ZnY2S4 (Fd-3m) was studied in hybrid DFT (HSE06), where its ε_inf equals 5.46, its refractive index equals 2.34, its birefringence Δn equals 0.000, its optical reflectivity at photon energies below E_g equals 0.161 and its electronic polarizability α_e equals 23.6 Å³ per formula unit.
InSbS4 (P2/m) was studied in r²SCAN and r²SCAN+rVV10, where its ε_inf equals 7.62, its ionic contribution to the dielectric constant equals 6.82, its refractive index equals 2.76, its birefringence Δn equals 0.341, its optical reflectivity at photon energies below E_g equals 0.219 and its electronic polarizability α_e equals 22.7 Å³ per formula unit.
Within hybrid DFT (HSE06), AlBiTeCl4 (I-4) is found to have an ε_inf of 3.87, a refractive index of 1.97, a birefringence Δn of 0.014, an optical reflectivity at photon energies below E_g of 0.106 and an electronic polarizability α_e of 24.9 Å³ per formula unit.
CaF2 (calcium fluoride) (Pnma) was studied in DFT (r2SCAN), where its ε_inf equals 2.33, its ionic contribution to the dielectric constant equals 8.29, its refractive index equals 1.53, its birefringence Δn equals 0.004, its optical reflectivity at photon energies below E_g equals 0.043 and its electronic polarizability α_e equals 2.70 Å³ per formula unit. As measured, CaF2 (Fm-3m) has a size of the birefringence of 0.0025 (evaporated film, from columnar microstructure, optic axis normal to film). As measured, CaF2 (fluorite, Fm-3m) has an electronic permittivity of 2.05 (300 K, FT-IR reflectivity and transmittance with Lorentz fit) and a refractive index of 1.43 (at 1000 nm).
SrPd2F8 (C2/m) was studied in hybrid DFT (HSE06), where its ε_inf equals 2.92, its refractive index equals 1.71, its birefringence Δn equals 0.257, its optical reflectivity at photon energies below E_g equals 0.069 and its electronic polarizability α_e equals 15.5 Å³ per formula unit.
Within hybrid DFT (HSE06), LiNbO3-type zinc metatitanate is found to have an ε_inf of 4.98, a refractive index of 2.23, a birefringence Δn of 0.127, an optical reflectivity at photon energies below E_g of 0.145 and an electronic polarizability α_e of 6.98 Å³ per formula unit.
Within DFT (r2SCAN), Tb2O2S (terbium oxysulfide) (P-3m1) is found to have an ε_inf of 4.80, an ionic contribution to the dielectric constant of 8.24, a refractive index of 2.19, a birefringence Δn of 0.008, an optical reflectivity at photon energies below E_g of 0.139 and an electronic polarizability α_e of 11.1 Å³ per formula unit.
Within hybrid DFT (HSE06), Mg5Te4S (P3m1) is found to have an ε_inf of 4.78, a refractive index of 2.19, a birefringence Δn of 0.033, an optical reflectivity at photon energies below E_g of 0.139 and an electronic polarizability α_e of 41.3 Å³ per formula unit.
Within hybrid DFT (HSE06), maleevite (BaSi2B2O8) is found to have an ε_inf of 2.67, a refractive index of 1.64, a birefringence Δn of 0.013, an optical reflectivity at photon energies below E_g of 0.058 and an electronic polarizability α_e of 13.0 Å³ per formula unit. As measured, it has a refractive index of 1.656 (at 589 nm, greatest principal value).
Within hybrid DFT (HSE06), Sr3LiAs2H (Pnma) is found to have an ε_inf of 6.77, a refractive index of 2.60, a birefringence Δn of 0.034, an optical reflectivity at photon energies below E_g of 0.198 and an electronic polarizability α_e of 26.7 Å³ per formula unit.
Within DFT (r2SCAN), Cs(NH3)NH2 (Pnma) is found to have an ε_inf of 2.70, an ionic contribution to the dielectric constant of 4.40, a refractive index of 1.64, a birefringence Δn of 0.089, an optical reflectivity at photon energies below E_g of 0.059 and an electronic polarizability α_e of 8.19 Å³ per formula unit.
Within DFT (r2SCAN), Pb3Zn3TeO14P2 (P321) is found to have an ε_inf of 3.71, an ionic contribution to the dielectric constant of 16.1, a refractive index of 1.93, a birefringence Δn of 0.019, an optical reflectivity at photon energies below E_g of 0.100 and an electronic polarizability α_e of 36.0 Å³ per formula unit. Measurements on Pb3Zn3TeO14P2 (kuksite, Cmmm) find a refractive index of 1.981 (at 589 nm, greatest principal value).
SnHfO4 (Cmmm) was studied in DFT (r2SCAN), where its ε_inf equals 4.18, its ionic contribution to the dielectric constant equals 12.2, its refractive index equals 2.04, its birefringence Δn equals 0.131, its optical reflectivity at photon energies below E_g equals 0.118 and its electronic polarizability α_e equals 9.10 Å³ per formula unit.
BeZnS2 (Pna2_1) was studied in hybrid DFT (HSE06), where its ε_inf equals 5.07, its refractive index equals 2.25, its birefringence Δn equals 0.032, its optical reflectivity at photon energies below E_g equals 0.148 and its electronic polarizability α_e equals 9.24 Å³ per formula unit.
Zn3Sn2O7 (Cmc21) was studied in DFT (r2SCAN), where its ε_inf equals 4.42, its refractive index equals 2.10, its birefringence Δn equals 0.018, its optical reflectivity at photon energies below E_g equals 0.126, its electronic polarizability α_e equals 16.9 Å³ per formula unit and its highest longitudinal-optic (LO) polar mode frequency equals 710 1/cm.
Within hybrid DFT (HSE06), LaY3O6 (Ia-3) is found to have an ε_inf of 3.60, a refractive index of 1.90, a birefringence Δn of 0.000, an optical reflectivity at photon energies below E_g of 0.096 and an electronic polarizability α_e of 17.5 Å³ per formula unit.